* Ti5Rh4Pt (110) surface in P4/mmm, 6.1 Å film: HSE06 calculated band gap 0.00 eV
* WN(0001) deposited on hexagonal CdSe(10-10): r2SCAN+rVV10 minimum atom–atom distance between film and substrate 2.55 Å, interfacial dipole shift 0.41 eV
* Cu2SnGeAs4 in I-4: r²SCAN Im ε_inter at ħω = 0.5 eV 27, Im ε_inter at ħω = 0.75 eV 16, Im ε_inter at ħω = 1 eV 21, Im ε_inter at ħω = 1.25 eV 13, Im ε_inter at ħω = 1.5 eV 7.2, Im ε_inter at ħω = 2 eV 6.8
* VCr2Mn in Immm: r²SCAN V 3d electron count per atom (filled states) 3.9, mean energy of the filled vanadium 3d states measured from the Fermi level -1.74 eV, Cr 3d electron count per atom (filled states) 5.1, mean energy of the filled chromium 3d states measured from the Fermi level -2.26 eV, Mn 3d electron count per atom (filled states) 5.7, mean energy of the filled manganese 3d states measured from the Fermi level -2.82 eV
* Sr2PdPt4In3 in P-4m2: r²SCAN (remark: metallic, and in good metals electrons carry most of the heat) B/G 3.99, v_l 3.46 km s⁻¹, shear-wave speed c_s 1.50 km s⁻¹, v_m 1.70 km s⁻¹, θ_Debye 180 K, lower limit of lattice thermal conductivity 0.46 W/m·K
* La2GaSe in Cmcm: r2SCAN+rVV10 compression modulus 64 GPa
* gamma-copper(I) bromide in F-43m: r²SCAN rigidity modulus 11.6 GPa, elastic modulus (E) 32.3 GPa, Poisson ratio (ν) 0.39, D_calc 5.27 g/cm³, K 49.6 GPa, universal anisotropy index (5G_V/G_R + K_V/K_R − 6) 1.4 [experiment: density = 5.1 g/cm³, bulk modulus = 36.6 GPa (powder, high-pressure neutron diffraction)]
* Tl2CaCeSe4 in P2/m: r2SCAN+rVV10 energy above hull (E_hull) 23 meV atom⁻¹, cohesive energy of the solid 4.21 eV/atom, D_calc 6.41 g/cm³, spin-orbit-corrected formation energy per atom -1.419 eV/atom
* BaRu2O6 in Pbam: r²SCAN second-order elastic constant C11 239 GPa, second-order elastic constant C12 119 GPa, second-order elastic constant C13 106 GPa, second-order elastic constant C22 169 GPa, second-order elastic constant C23 55.1 GPa, second-order elastic constant C33 419 GPa
* InTi3N2 in P63/mmc: r²SCAN enthalpy of formation -1.45 eV/atom
* Hf3Ti3CoSeS in P-6: PBEsol c33 248.7 GPa, c44 104.4 GPa, ν (Hill average) 0.270, longitudinal sound velocity v_l (polycrystalline) 5.229 km s⁻¹, transverse elastic wave velocity in the polycrystal 2.938 km s⁻¹, Debye temperature from elastic wave velocities 386.9 K
* Cu6Zn8Ge in R-3: r²SCAN hyperbolic window width 0.00 eV, mean imaginary part of the interband dielectric function from 800 to 2500 nm 44
* chalcopyrite AgGaS2 in I-42d, neutral Ga vacancy, Ga-rich: r²SCAN formation energy 4.83 eV
* Sr4SnN4 in P-1: r2SCAN, at 300 K with vibrations V(300 K) from r2SCAN with phonon contributions 19.56 A^3/atom
* Na2LiCdBr5 in Cmc21: r2SCAN+rVV10 energy above hull (E_hull) 37 meV atom⁻¹, cohesive energy of the solid 2.90 eV/atom, D_calc 3.96 g/cm³
* Cr4AgHgSe8 in F-43m, spins up-up-down-down: PBEsol average nearest-neighbour interatomic distance 2.508 Å
* Ta5MnRu6 in Immm: r²SCAN EFG tensor eigenvalue V_zz for Mn -0.36 ×10²¹ V/m², EFG asymmetry parameter η at the Mn site 0.64, Mn quadrupolar coupling magnitude 2.85 MHz, highest Mn NQR frequency 0.799 MHz
* NbSbO4 in Pnna: r²SCAN compression modulus 86 GPa
* defect chalcopyrite magnesium gallium selenide: r2SCAN and r2SCAN+rVV10 (remark: signs depend on the cell's orientation) ionic part of the EO coefficient r41 -0.26 pm/V, ionic part of the EO coefficient r63 0.17 pm/V, ionic part of the EO coefficient r13 0.11 pm/V, ionic part of the EO coefficient r51 -0.09 pm/V
* Ge(SeO3)2 in P21/c, Tb atom occupying a Ge lattice site: r2SCAN with HSE06 band edges unpaired electron count excluding 4f shells at charge +2 1, unpaired electron count excluding 4f shells at charge +1 0.00, unpaired electron count excluding 4f shells at charge 0 1, unpaired electron count excluding 4f shells at charge -1 0.00
* Na2CeNiF8 in P-1: r2SCAN+U n-type DOS effective mass 20 m_e, N_C (300 K) 2.2e+21 per cm³, energy separation to the next conduction band of the same spin 0.03 eV, m_h 8.0 m_e, valence band DOS mass 7.4 m_e, hole effective density of states (Nv) at room temperature 5.1e+20 per cm³
* V4Mo2C3As3 in C2/c: r²SCAN As 4s electron count per atom (filled states) 1.6, mean energy of the filled arsenic 4s states measured from the Fermi level -12.10 eV, As 4p electron count per atom (filled states) 3.6, mean energy of the filled arsenic 4p states measured from the Fermi level -4.38 eV
* Cs4RuO4 (100) surface in I4/m, 17.0 Å film: r2SCAN+D3(BJ) (remark: not the ground state) maximum atom-resolved spin moment 1.142 μB
* LiDySn (10-11) surface in P63mc, outermost layer Li, subsurface 2 Sn and LiDy4: r²SCAN E_vac − E_F 3.57 eV
* OsRuP4 in P2/m, on the lattice of OsRuAs4: PBEsol+DMFT largest lasting magnetic moment of any d shell in the paramagnetic regime 0.000 μB, largest equal-time local magnetic moment of any d shell 1.438 μB
* Mg3Pt3Zn2 in P63/mcm, Ga atom occupying a Zn lattice site, 1 in 8: PBEsol (remark: doubtful) substitutional energy -0.19 eV
* KTbS2 in R-3m: r²SCAN enthalpy of formation -2.19 eV/atom
* Li6Nb2O7 in P-1, electrons: HSE06 with spin–orbit coupling S (600 K, doping 1e+18 cm⁻³) -592 μV/K, S (600 K, doping 1e+19 cm⁻³) -395 μV/K, S (600 K, doping 1e+20 cm⁻³) -208 μV/K, S (600 K, doping 1e+21 cm⁻³) -83 μV/K
* BiSbTe3 in P2/m, Te-on-Sb antisite defect: r2SCAN+rVV10 with HSE06 band edges (remark: further charges may be stable) (+1/-1) transition level above the valence band 0.40 eV, (+1/-1) transition level below the conduction band 0.23 eV
* film of LaP(100) on YPtSb(100): r2SCAN+rVV10 with HSE06 band edges valence-band edge of LaP above that of YPtSb -0.60 eV, conduction-band edge of LaP above that of YPtSb -1.17 eV
* titanium dichloride (TiCl2) in C2/m, two-dimensional structure, 1 layer: HSE06+D3 cleavage energy 0.22 J m-2
* Na3Ca2MoO6 in C2/m: r2SCAN+U average Bader volume per Na atom 8.3 Å^3, average Bader volume per Ca atom 11.4 Å^3, average Bader volume per Mo atom 9.6 Å^3, average Bader volume per O atom 15.7 Å^3